DFT results

With PBEsol, we obtain for zircon-type YAsO4 a D_calc of 4.786 g/cm³, a mean nearest-neighbour (NN) spacing of 1.813 Å, a cell length a of 7.082 Å, a c-axis length of 6.304 Å and an average As-site bond length (4 nearest neighbors) of 1.717 Å. Experimentally, it has a density of 4.87 g/cm³ (chernovite) and a = 7.044, c = 6.248 Å (zircon). With r²SCAN+rVV10 with independent particles and HSE06's gap, we obtain for Cu2MoSe4 (I-42m) an ε∞ (IPA) of 9.15, a spread in the absorption edge across light polarizations of 0.28 eV and an optical absorption coefficient α at 589 nm of 4.64 per μm. With PBE, we obtain for AgRhO2 (R-3m) (same cell size and shape as NaRhO2) (remark: doubtful: the gap is so narrow that the bands may be inverted) an electron band mass of 0.58 m_e. With PBEsol, we obtain for B2 IrAl (Pm-3m) (remark: doubtful) a D(E) averaged from about 0.2 eV below to about 0.2 eV above EF of 0.234 states/eV per atom. Calculations on TiAl3-type NbGa3 with PBEsol yield a ΘD (elastic) of 458.0 K. With HSE06, we obtain for TlTaO3 (Pm-3m) a calculated band gap of 1.5 eV. Calculations on rhombohedral Al4C3 (ε_biax = +1% in the (0001) plane) with PBEsol yield a static dielectric constant of 18. Calculations on RbRuOF4 (P21/m) with r²SCAN+rVV10 yield a D_calc of 4.39 g/cm³, an E_hull (compound itself excluded from the hull) of -6 meV per atom and a crystal binding energy relative to isolated atoms of 4.23 eV/atom. Calculations on rhombohedral GeTe (ε_biax = +1.6% in the (0001) plane) with MACE-MPA-0 (machine-learned potential) yield a strain energy of 3.106 meV per atom and an avg. in-plane stress (+ = tension) of 1.089 GPa. Calculations on Hg2SO4 (P2/c) with HSE06 yield a calculated lowest direct bandgap of 4.02 eV. With PET-OMAD-S (machine-learned potential), we obtain for cubic NbC (+2.4% axial strain in the [110] direction) a lowest Γ-point phonon frequency excluding acoustic modes (imaginary reported as negative) of 503.0 cm⁻¹. With r²SCAN+rVV10, we obtain for SnTe (R3m) an atomic volume of 32 Å³/atom. Experimentally, SnTe (Fm-3m) has a volume of 31.45 Å³/atom (diffraction).